Computed values

Within r²SCAN, chalcopyrite silver aluminum ditelluride ((100) biaxial strain, ε = +1.5%) is found to have a volume of 31 A^3/atom. Experimentally, unstrained AgAlTe2 (I-42d) has a volume of 29.31 Å³/atom (diffraction).
orthorhombic YRhIr (Imma) was studied in r²SCAN, where its elastic constant C44 equals 99.5 GPa, its elastic constant C55 equals 94.7 GPa and its elastic constant C66 equals 60.6 GPa.
cubic potassium hexabromostannate(IV) (Fm-3m) was studied in HSE, where its calculated smallest direct gap equals 2.16 eV, its calculated energy gap including spin-orbit interaction equals 2.05 eV and its calculated smallest direct gap including spin–orbit coupling (SOC) equals 2.05 eV.
monoclinic C₁₉H₁₆AuClN₂ (Cc) was studied in r2SCAN+rVV10, where its calculated band-gap energy equals 3.0 eV.